The first ionisation energy is 5.39 eV for lithium, 9.32 eV for beryllium, 8.30 eV for boron, 11.26 eV for carbon, 14.53 eV for nitrogen and 13.62 eV for oxygen.